Computed values

Ag2H2F5 [C2/m] was studied in HSE06, where its calculated min. direct gap equals 0.74 eV.
Within HSE06, Nb3MoTe8 [Pm] is found to have a calculated min. direct gap of 0.20 eV.
Ba2MgPuO6 [Fm-3m] was studied in r2SCAN, where its calculated min. direct gap equals 0.79 eV.
cubic trimagnesium dinitride was studied in HSE06, where its calculated min. direct gap equals 2.75 eV and its calculated E_g^SOC equals 2.74 eV. Experimentally, it has a band gap of 2.8 eV.
Within r2SCAN+rVV10, orthorhombic plumbous chloride is found to have a calculated min. direct gap of 4.38 eV and a calculated E_g^SOC of 3.55 eV. Experimentally, PbCl2 (Pnma) has a band gap of 4.88 eV (orthorhombic, 298 K) and a band gap of 4.86 eV (orthorhombic, 5 K, from n=1 and n=2 excitons, assumed hydrogenic, exciton series).
Within HSE06, K2SrNb6F18 [R-3] is found to have a calculated min. direct gap of 2.22 eV and a calculated E_g^SOC of 2.21 eV.
Within HSE06, RbTlWCl6 [P-31c] is found to have a calculated min. direct gap of 1.54 eV.
Within HSE06, Li2CrV3O8 [C2/c] is found to have a calculated min. direct gap of 1.59 eV.